According to r2SCAN+rVV10, the (100) facet of BaSrMgAsP (#36) (top layer BaSrMgAsP, then BaSrMgAsP, from the bulk band edges) has an E_vac − E_VBM of 3.7 eV. At the r2SCAN level, the (11-24) facet of KBeP (#194) shows an E_vac − E_VBM of 3.5 eV. According to r2SCAN+rVV10, the (110) surface of InGa3As4 (P-43m) (ending in Ga2As2 over InGaAs2, from the bulk band edges) has an E_vac − E_VBM of 5.2 eV. According to HSE06, the (110) surface of ZnCoPdO4 (Imma) (ending in CoPdO4 over Zn, from the bulk band edges) has an E_vac − E_VBM of 6.8 eV. At the HSE06 level, the (011) facet of antimony sulfide (Sb2S3) (#11) (top layer S, then S and S, from the bulk band edges) shows an E_vac − E_VBM of 5.9 eV. At the r2SCAN level, the (100) surface of GePN3 (P21) shows an E_vac − E_VBM of 7.6 eV. Experimentally, SrTiO3 (cubic perovskite, Pm-3m) has a surface ionisation energy of 7.5 eV ((001) face, photoelectron spectroscopy). At the HSE06 level, the (011) facet of STO (SrTiO3) (#74) (top layer SrO2, then Ti, from the bulk band edges) shows an E_vac − E_VBM of 5.7 eV. At the LDA level, the (010) surface of Cs2Al2P2S (C2/m) (4.0 Å film) shows an E_vac − E_VBM of 3.4 eV.